Simulation summary

formula  symmetry  system  theory  result  lab value
K2ThI4Br2  C2/m  -  r2SCAN+rVV10  energy above the convex hull 28 meV atom⁻¹; E_coh 3.56 eV atom⁻¹; crystal density 4.33 g/cm3; formation enthalpy with spin-orbit coupling -1.668 eV atom⁻¹  -
Sc8WIn23 intermetallic  P4/mmm  -  r2SCAN  crystal density 7.45 g/cm3; energy relative to competing phases 54 meV atom⁻¹; E_coh 3.32 eV atom⁻¹; DOS at the Fermi level 0.47 per eV per atom  -
BaPtSn intermetallic  P2_13  -  PBEsol + spin-orbit coupling  superconducting Tc (mu* = 0.10) 0.00 K; superconducting Tc (mu* = 0.16) 0.00 K  -
natrochalcite-type NaCo2Mo2O10H3  -  -  r2SCAN+U  pressure derivative of the band gap -39.8 meV/GPa; computed band gap volume deformation potential 2.51 eV; computed dE_g^dir/d ln V 2.55 eV; logarithmic volume derivative of the magnetic moment 0.02; bulk modulus under hydrostatic loading 63.0 GPa  -
Ca2P2O7  C2/m  -  LDA  mean high-frequency relative permittivity 2.798; orientationally averaged refractive index in the long-wavelength limit 1.673  Ca2P2O7 (phase not stated): refractive index 1.585 (at 589 nm)
PdCuSb2 (palladium copper antimonide)  P-3m1  -  r2SCAN  Pd 4d PDOS at E_F (states/eV/Pd atom) 0.21; Cu 3d PDOS at E_F (states/eV/Cu atom) 0.14; Sb 5s PDOS at E_F (states/eV/Sb atom) 0.069; Sb 5p PDOS at E_F (states/eV/Sb atom) 0.49  -
LaYRhPd intermetallic  Amm2  -  PBEsol  lowest optical-branch frequency at the BZ center (negative for an imaginary mode) 75.38 cm-1  -
In6Se7 (indium selenide)  P2_1/m  -  HSE06 + spin-orbit coupling  intrinsic Seebeck coefficient at room temperature with DOS scattering -172 μV/K; intrinsic Seebeck coefficient at 600 K with DOS scattering -110 μV/K; intrinsic Seebeck coefficient at 900 K with DOS scattering -75 μV/K  -
CaHfRuO6 (calcium hafnium ruthenium oxide)  P-31c  -  HSE06  computed band-gap energy 0.43 eV  -
TbAsO4  I41/amd  at 300 K  r2SCAN  cubic anharmonicity of the forces at classical thermal amplitudes as a percentage of the harmonic term 14; percent of heat-carrying phonon scattering due to four-phonon processes 5; tunnelling contribution as a percentage of thermal conductivity 3  -
Cd5S2Se2Te (010) surface  Cm  4.3 Å thin film  PBEsol  computed E_g^dir 2.008 eV  -
Pd5AgS  P4/mmm  -  r2SCAN  ΔE_f -0.15 eV atom⁻¹  -
KNb3O8  Cmcm  -  PBE0  length of lattice vector a 3.785 Å; unit-cell parameter b 21.478 Å; lattice parameter c 8.963 Å  a = 3.799, b = 21.16, c = 8.903 Å (diffraction, on the paper's own axes)
Rb2SbBrCl6  P-1  -  r2SCAN+rVV10  energy above the convex hull 62 meV atom⁻¹; E_coh 2.81 eV atom⁻¹; crystal density 2.88 g/cm3; formation enthalpy with spin-orbit coupling -1.430 eV atom⁻¹  -
SnTe5 (tin telluride)  C2/m  -  r2SCAN+rVV10  electronic DOS at the Fermi energy 0.21 per eV per atom  -
ScAu2Ge (scandium gold germanide)  Cmcm  -  r2SCAN  electron occupation of the 4p subshell per germanium atom 3.4; centre of gravity of the occupied Ge 4p states with respect to the Fermi energy -3.77 eV  -
YSc2Mg intermetallic  P4/mmm  -  r2SCAN  Im ε_inter at ħω = 0.5 eV 42; Im ε_inter at ħω = 0.75 eV 47; Im ε_inter at ħω = 1 eV 30; Im ε_inter at ħω = 1.25 eV 27; Im ε_inter at ħω = 1.5 eV 21; Im ε_inter at ħω = 2 eV 17  -
Y3InIr4O14 (yttrium indium iridium oxide)  R-3m  -  PBEsol  mean atomic volume 11.6 Å^3/atom  -
Ti3W3Ge2Si  P-62m  -  r2SCAN  lowest optical-branch frequency at the BZ center (negative for an imaginary mode) 102.5 cm-1  -
YHfNi2Al4 intermetallic  Amm2  -  r2SCAN  Im ε_inter at ħω = 0.5 eV 20; Im ε_inter at ħω = 0.75 eV 23; Im ε_inter at ħω = 1 eV 30; Im ε_inter at ħω = 1.25 eV 36; Im ε_inter at ħω = 1.5 eV 31; Im ε_inter at ħω = 2 eV 22  -
Ga5AlAs3Sb3  Pm  neutral Al-on-As antisite (site 2 of 3), 24-atom cell  optB86b-vdW  computed HOMO-LUMO gap 0.000 eV  -
Ba4AgBi intermetallic  C2/c  -  r2SCAN  Drude plasma energy ħΩ_p 1.37 eV; root mean square (RMS) electron velocity on the Fermi surface 2.26 ×10⁵ m/s; figure of merit ρ_0λ 63.9 ×10⁻¹⁶ Ω m²; lowest free-carrier plasma energy 0.96 eV; maximum plasma frequency 1.65 eV; resistivity scaling figure of merit ρλ for the best axis 47.7 ×10⁻¹⁶ Ω m²  -
HoO(NO3)  Pcca  -  r2SCAN+rVV10  in-plane electron mass 8.6 mₑ; electron effective mass for density of states calculations 14 mₑ; effective density of states in the conduction band at room temperature 1.4e+21 cm⁻³; energy separation to the next conduction band 0.00 eV; hole effective mass m_h* 2.3 mₑ; in-plane hole effective mass m*_h,∥ 1.6 mₑ  -
Ca4TiN4 (calcium titanium nitride)  P-1  -  HSEsol  computed band-gap energy 2.51 eV  -
TiNiPtGa intermetallic  I-4m2  -  r2SCAN  reflectivity for light of wavelength 450 nm 49 %; reflectivity for light of wavelength 550 nm 55 %; reflectivity for light of wavelength 633 nm 53 %; reflectivity for light of wavelength 650 nm 52 %  -
Fr2PbF4 (francium lead fluoride)  I4/mmm  -  r2SCAN shifted to the HSE06 gap + spin-orbit coupling  long-wavelength refractive index 1.68; high-frequency relative permittivity 2.83; n at 589 nm 1.72; zero-frequency electronic birefringence Δn(0) 0.011; optical anisotropy Δn (589 nm) 0.020; reciprocal dispersive power 26  -
cobalt(IV) oxide  C2/m  -  r2SCAN+U  electron effective mass 9.50 mₑ  -
CuZnGa3 intermetallic  P-1  -  r2SCAN  worst-axis resistivity scaling figure of merit ρ_0 × λ 20.2 ×10⁻¹⁶ Ω m²  -
AgRhIrO6 (silver rhodium iridium oxide)  P-31c  -  r2SCAN  Bader partial charge averaged over Ag sites 1.07 e; Bader partial charge averaged over Rh sites 1.71 e; Bader partial charge averaged over Ir sites 2.19 e; Bader partial charge averaged over O sites -0.83 e  -
CaFeGe2O6  C2/c  -  r2SCAN+U  energy above the convex hull 6 meV atom⁻¹; crystal density 4.60 g/cm3  -
Sn3SeS2  P-3m1  -  HSE06 + spin-orbit coupling  intrinsic Seebeck coefficient at 900 K with DOS scattering 16 μV/K  -
CuCrW2O8 (copper chromium tungsten oxide)  C2/c  -  r2SCAN+U  mean atomic volume 10.8 Å^3/atom  -